Calculated properties

PdAu6Tl(114) surface [I4/mmm, #139]; r²SCAN; surface energy per unit area 0.8 J m-2
Ti2TaMo6 [C2/m], (010) surface, 13.2 Å film; HSE; computed bandgap energy 0.0 eV
C5H8BrIN2OSe [P-1, #2]; HSE06+D3(BJ); computed bandgap energy 3.4 eV
InO(OH) [Pmn21]; HSE; computed bandgap energy 3.5 eV; vs measured: optical gap = 3.7 eV (at an unstated temperature, by diffuse reflectance, on a powder)